First-principles data

[WC] Ti2Pt2GeSi (P-4m2, tetragonal), shear strain of +6.75% between the [001] and [110] directions: calculated band gap = 0.6 eV
[r2SCAN+U] NaCa2Fe2O5 (P1): maximum magnetic moment on an individual atom = 4.02 μ_B, μ_0M_s = 0.00 T, energy of the lowest non-ferromagnetic order relative to the ferromagnetic state = -9.2 meV per magnetic atom
[r2SCAN meta-GGA] FeNi3Be4 (P4/mmm, tetragonal): mean atomic volume = 9 Å^3/atom
[HSE06 hybrid DFT] CsInMo2O8 (P-3m1, trigonal): calculated band gap = 5.8 eV
[DD-r2SCANH with spin-orbit coupling] TeO2 (P41212, tetragonal): calculated band gap = 5.5 eV; vs observed: band gap 3.69 eV (powder, 295 K, diffuse reflectance)
[DFT (PBE)] Sr2MnP2 (Ibam, orthorhombic): calculated smallest direct band-gap energy Eg,dir = 1.06 eV
[PET-OMat-S (machine-learned potential)] zinc-blende ZnSe (F-43m): mean atomic volume = 24 Å^3/atom; vs observed: volume 22.76 Å³/atom (diffraction)
[r2SCAN+rVV10] Li3SbBr6 (C2/m, monoclinic): ΔHf = -1.3 eV/atom
[DFT (PBEsol)] SrZn2N2 (P-3m1): theoretical density = 6.176 g/cm3, average distance from each atom to its closest neighbor = 2.220 Å, a-axis lattice constant = 3.513 Å, lattice parameter c = 6.198 Å, mean distance between the nitrogen site and the 4 closest atoms = 2.133 Å
[DFT (PBE)] Y2RuIrGa2 (Pmn21, orthorhombic): theoretical density = 8.79 g/cm3, energy relative to competing phases = 4 meV/atom, crystal binding energy relative to isolated atoms = 5.31 eV/atom, DOS(EF) = 0.75 per eV per atom
[r2SCAN meta-GGA] KFeZr2Se5 (P21/m, monoclinic): calculated smallest direct band-gap energy Eg,dir = 0.23 eV
[r2SCAN+rVV10] CoP3 (Im-3): theoretical density = 4.46 g/cm3, crystal binding energy relative to isolated atoms = 4.43 eV/atom; vs observed: density 4.41 g/cm³ (skutterudite, 298 K, X-ray density)
[LAK] HfSiC2 (P-4m2, tetragonal), (001)-plane biaxial strain: +1.5%, cell clamped out of plane: strain-induced change in total energy = 6.702 meV/atom, average in-plane stress (tensile positive) = 5.399 GPa
[DFT (PBEsol)] fcc Al: a-axis lattice constant = 4.014 Å, theoretical density = 2.770 g/cm3, average distance from each atom to its closest neighbor = 2.839 Å; vs observed: a = 4.05 Å (pure aluminum), density 2.7 g/cm³ (cubic, 293 K)
[DFT (PBE)] Cs13Au4Bi3 (R3, rhombohedral): mean atomic volume = 64 Å^3/atom
[DFT (PBE)] NaPr(CO3)2 (Pmc21, orthorhombic) (remark: 4f moments left out): net magnetization = 0.0 μ_B/atom
[DFT (PBE)] monoclinic ZrO2 (P21/c): mean atomic volume = 12 Å^3/atom; vs observed: volume 11.72 Å³/atom (diffraction)
[r2SCAN+rVV10] TlAgMn2Te4 (Imma, orthorhombic): theoretical density = 7.42 g/cm3, energy relative to competing phases = 49 meV/atom, crystal binding energy relative to isolated atoms = 3.14 eV/atom, DOS(EF) = 0.33 per eV per atom
[r2SCAN meta-GGA] LiNiCuSn (F-43m, cubic): net magnetization = 0.0 μ_B/atom
[DFT (PBEsol)] NiIrZn2 (Fm-3m, cubic): ρel-ph (T = 300 K, lowest-resistivity direction) = 4.35 uOhm cm, electrical resistivity anisotropy ratio (max/min) = 1.00, phonon contribution to the electrical resistivity at 77 K (Ziman formula) = 0.81 uOhm cm, phonon-limited temperature coefficient of resistivity α (300 K) = 0.35 % per K, Drude transport lifetime τtr at room temperature = 35.6 fs, ħω_p (PBEsol) = 5.62 eV
[r2SCAN meta-GGA] ZrCl (R-3m): energy width of the hyperbolic regime = 0.00 eV, C* = 7, color coordinate L* = 65, CIE a* = 0.00, b* value = -7, flat-surface absorptance averaged over the solar spectrum = 65 %
[rev-vdW-DF2] MoSCl (F-43m, cubic): net magnetization = 0.0 μ_B/atom
[DFT (PBEsol)] A15 Ta3Au, (110)-plane biaxial strain: +3%, cell clamped out of plane (remark: doubtful): strain-induced change in total energy = 43.20 meV/atom
[linear response in PBEsol] rock-salt InSe (Fm-3m): λ = 1.18